DFT results

r²SCAN with spin–orbit coupling gives electrons in MgSO4 (Cmcm) a highest power factor over relaxation time (300 K) of 3.0 ×10¹⁰ W/(m K² s), a highest power factor over relaxation time (600 K) of 8.2 ×10¹⁰ W/(m K² s) and a highest power factor over relaxation time (900 K) of 15 ×10¹⁰ W/(m K² s).
r2SCAN predicts that SrCa3Cu2O6 (Cm) has a bulk modulus of 120 GPa.
r2SCAN gives 413 MAX phase AlTi₄N₃ a mean phonon frequency of 385 cm-1, a Debye temperature of the mean phonon frequency of 739 K, a widest phonon gap of 87 cm-1, a zero point energy of 71.7 meV/atom and an isochoric specific heat at 298 K of 0.570 J/(g K). When AlTi4N3 (P63/mmc) is measured, the Debye temperature is 506 °C (calorimetric, adiabatic calorimetry).
HSE06 predicts that Nb₃I₇Cl (P3m1) has a calculated least direct gap of 1.12 eV.
r2SCAN gives Li₅ReO₆ (C2/m) an elastic constant (C46) of -15.5 GPa.
r2SCAN predicts that LaNb₇O₁₉ (P321) has a volume of 12.6 Å³/atom. When it is measured, the volume is 12.58 Å³/atom (diffraction).
r2SCAN gives Ti3AsN (Cmcm) a shear modulus of 104 GPa, a Young's modulus of 263 GPa, a Poisson ratio of 0.26, a density of 5.83 g/cm³, a hydrostatic bulk modulus of 182 GPa and a universal anisotropy index of 0.49.
r²SCAN+U predicts that Ruddlesden-Popper Sr₃Fe₂O₆ has a volume of 13.8 Å³/atom.